Calculations on HfTiSi2 (Amm2) with DFT-r2SCAN yield an electron-phonon coupling parameter of 0.161 and an electron mean free path at 300 K of 16.24 nm.

With DFT-PBEsol, we obtain for In3NAsSb (P3m1) (+1% uniaxial strain along [1-100], other dimensions held) (remark: doubtful) an electron-phonon coupling parameter of 0.397 and an electron mean free path at 300 K of 5.914 nm.

With DFT-PBEsol, we obtain for full-Heusler ScAu2Al (remark: doubtful: two programs disagree under PBEsol) an electron-phonon coupling parameter of 1.275. Measurements on ScAu2Al (Fm-3m) find an electron–phonon coupling constant of 0.77 (by McMillan's formula, inverted McMillan formula from Tc and the Debye temperature).